Computed values

## CeFeGe₃ (cerium iron germanide) (I4mm, tetragonal), +1% uniaxial strain along [001]
CHGNet 0.3.0 (machine-learned potential) results
volume: 18.2 Å^3/atom

## Rb2Li2ZrTe4 (C222)
r2SCAN+rVV10 results
volume: 35.1 Å^3/atom

## Ni₄Sb₃Te₂ (P6̄m2, hexagonal)
r²SCAN results
volume: 19.7 Å^3/atom

## BiRhCl₆ (bismuth rhodium chloride) (C2, monoclinic)
r2SCAN+rVV10 results
volume: 26.4 Å^3/atom

## Fe₂VSe₄ (iron vanadium selenide) (C2/m, monoclinic)
r²SCAN results
volume: 20.5 Å^3/atom

## Rb2PbSi3O9 (P63/m)
r²SCAN results
volume: 14.9 Å^3/atom

## SrZnSb₃ (strontium zinc antimonide) (C2/m, monoclinic)
r²SCAN results
volume: 29.9 Å^3/atom

## intermetallic Sr₂Ag₄SnBi₃ (P4̄m2, tetragonal)
r2SCAN+rVV10 results
volume: 27.1 Å^3/atom

## TiB (titanium monoboride) (Pnma, orthorhombic)
BEEF-vdW results
volume: 10.6 Å^3/atom
measured: volume = 10.67 Å³/atom (diffraction)

## Sr3Ac2N4 (C2/m)
r²SCAN results
volume: 22.3 Å^3/atom

## Sn2S3 (C2/m)
DFT-LDA results
volume: 21.9 Å^3/atom
measured: Sn2S3 (Pnma): volume = 23.34 Å³/atom (diffraction)

## Ba₂Ni₄Ga₃Ge (barium nickel gallium germanide) (P4̄m2, tetragonal)
r²SCAN results
volume: 20.0 Å^3/atom

## Ti2NbSe (P4/nmm)
r²SCAN results
volume: 18.7 Å^3/atom

## BaCuP₂ (barium copper phosphide) (Cmcm, orthorhombic)
r²SCAN results
volume: 20.5 Å^3/atom

## Tl3CeBi3S8 (R-3m)
r2SCAN+rVV10 results
volume: 28.3 Å^3/atom

## intermetallic Sc₂Pd₄Zn₃ (C2/m, monoclinic)
r²SCAN results
volume: 15.5 Å^3/atom

## Na2Pd3O4 (Immm), -1% uniaxial strain along [001]
HSE results
volume: 12.1 Å^3/atom

## C2F6Hg2O6S2 (P-1), at 3 GPa
SevenNet-0+D3(BJ) (machine-learned potential) results
volume: 12.6 Å^3/atom
measured: C2F6Hg2O6S2 (P-1) at ambient pressure: volume = 15.53 Å³/atom (diffraction)

## Mg3Ta2NbPt6 (Cmmm)
MS-PBEl results
volume: 15.7 Å^3/atom

## Zr3SeS2 (R32)
WC results
volume: 18.3 Å^3/atom

## intermetallic Mg₅Ir (C2/m, monoclinic)
r²SCAN results
volume: 19.3 Å^3/atom

## TlIn₅S₆ (thallium indium sulfide) (P2₁/m, monoclinic)
r²SCAN results
volume: 25.7 Å^3/atom

## Ba₂Mo₂CO₅ (P4/mmm, tetragonal)
GGA-PBEsol results
volume: 13.1 Å^3/atom

## K4NaLiB2P4 (Cm)
GGA-PBEsol results
volume: 25.1 Å^3/atom

## intermetallic Cd₃In₂Al (Cmmm, orthorhombic)
GGA-PBEsol results
volume: 22.6 Å^3/atom

## BaSrMnZn₂As₂O₂ (I4mm, tetragonal), -0.5% biaxial strain in the (001) plane
GGA-PBEsol results
volume: 17.8 Å^3/atom

## K₂Zn₄Mn₂Si₄O₁₅ (Imm2, orthorhombic)
r2SCAN+U results
volume: 13.7 Å^3/atom
measured: volume = 13.65 Å³/atom (diffraction)

## AcCdAsO (P4/nmm, tetragonal)
r²SCAN results
volume: 22.2 Å^3/atom

## Cs₃(O₂)₂ (Fdd2, orthorhombic)
r2SCAN+rVV10 results
volume: 23.5 Å^3/atom

## Y₂Ge₂O₇ (yttrium pyrogermanate) (P2₁/c, monoclinic)
r²SCAN results
volume: 14.0 Å^3/atom
measured: Y2Ge2O7 (P43212): volume = 13.01 Å³/atom (295 K, diffraction)

## ZrICl (C2/m, monoclinic)
rVV10 results
volume: 27.4 Å^3/atom

## intermetallic BaIn₃ (Cmcm, orthorhombic)
r²SCAN results
volume: 30.9 Å^3/atom